Computed values

elpasolite Cs2LiGdBr6 by r2SCAN+rVV10 → energy above hull 0.0 meV/atom, cohesive energy 3.72 eV/atom, density 4.53 g/cm³
BiFeVO5 (P-1, #2) by r2SCAN+U → energy above hull 0.0 meV/atom, density 5.94 g/cm³, formation energy with spin-orbit coupling -1.867 eV/atom
K2BaCaCl6 (P21/c) by r2SCAN+rVV10 → energy above hull 53 meV/atom, cohesive energy 4.05 eV/atom, density 2.51 g/cm³
CsFe2GeI8 (P1, #1) by r2SCAN+U+rVV10 → energy above hull 101 meV/atom, density 4.36 g/cm³, formation energy with spin-orbit coupling -0.514 eV/atom
Rb2In2As2O (C2/m) by r2SCAN+rVV10 → energy above hull 0.0 meV/atom, cohesive energy 3.20 eV/atom, density 4.98 g/cm³
Hg2Tl6Se2S (C2/m, #12) by r2SCAN+rVV10 → energy above hull 54 meV/atom, cohesive energy 2.48 eV/atom, density 8.94 g/cm³, formation energy with spin-orbit coupling -0.231 eV/atom
C8H7Cl2NO (P2_1/c, #14) by r2SCAN+rVV10 → energy above hull 263 meV/atom, cohesive energy 4.86 eV/atom, density 1.67 g/cm³
Cs2RbYF6 (P-1, #2) by r2SCAN → energy above hull 0.0 meV/atom, cohesive energy 4.73 eV/atom, density 4.14 g/cm³
NaTlHgS2 (C2/m, #12) by r2SCAN+rVV10 → energy above hull 67 meV/atom, cohesive energy 2.64 eV/atom, density 6.19 g/cm³, formation energy with spin-orbit coupling -0.553 eV/atom
AgSe3I (Pmna, #53) by r2SCAN+rVV10 → energy above hull 0.0 meV/atom, cohesive energy 2.66 eV/atom, density 5.50 g/cm³, formation energy with spin-orbit coupling -0.112 eV/atom
RbYNiCl6 (P312, #149) by r2SCAN+U+rVV10 → energy above hull 50 meV/atom, density 2.77 g/cm³
CuCrGeS4 (Imma, #74) by r2SCAN → energy above hull 0.0 meV/atom, cohesive energy 3.95 eV/atom, density 4.30 g/cm³
BaGaPO (P3m1, #156) by r2SCAN → energy above hull 71 meV/atom, cohesive energy 4.49 eV/atom, density 4.84 g/cm³
Rb5PuO4 (P-1) by r2SCAN+rVV10 → energy above hull 40 meV/atom, cohesive energy 3.74 eV/atom, density 4.26 g/cm³, formation energy with spin-orbit coupling -1.831 eV/atom
CsCrF3 (I4/mcm) by r2SCAN+U → energy above hull 41 meV/atom, density 4.76 g/cm³
PuBr2Cl3 (Cm, #8) by r2SCAN+rVV10 → energy above hull 173 meV/atom, cohesive energy 3.27 eV/atom, density 4.62 g/cm³, formation energy with spin-orbit coupling -1.545 eV/atom
LiTlScBr5 (C2/c) by r2SCAN+rVV10 → energy above hull 43 meV/atom, cohesive energy 3.57 eV/atom, density 4.49 g/cm³, formation energy with spin-orbit coupling -1.591 eV/atom
La5AgS8 (I-4) by r2SCAN → energy above hull 28 meV/atom, cohesive energy 5.54 eV/atom, density 5.28 g/cm³
Cs4HBr2F (P2/m, #10) by r2SCAN+rVV10 → energy above hull 52 meV/atom, cohesive energy 2.94 eV/atom, density 4.04 g/cm³
pyrostilpnite (Ag3SbS3) by r2SCAN → energy above hull 0.0 meV/atom, cohesive energy 3.08 eV/atom, density 5.78 g/cm³, formation energy with spin-orbit coupling -0.214 eV/atom; vs expt.: density 5.94 g/cm³ (pyrostilpnite, measured specific gravity); Ag3SbS3 (R3c): formation enthalpy -141 kJ/mol (powder, 298 K, EMF with solid electrolyte)
SbCl5 (P63/mmc) by r2SCAN+rVV10 → energy above hull 30 meV/atom, cohesive energy 2.44 eV/atom, density 2.70 g/cm³, formation energy with spin-orbit coupling -0.873 eV/atom
Rb2K3AtO6 (C2/m, #12) by r2SCAN → energy above hull 0.0 meV/atom, density 4.39 g/cm³, formation energy with spin-orbit coupling -1.203 eV/atom
PmCmV2O8 (I-4m2, #119) by r2SCAN (remark: 4f levels left out) → energy above hull 0.0 meV/atom, density 6.04 g/cm³, net moment without 4f moments 7 μB per formula unit
C16H16BrNO4 (Cc) by r2SCAN+rVV10 → energy above hull 267 meV/atom, cohesive energy 4.89 eV/atom, density 1.59 g/cm³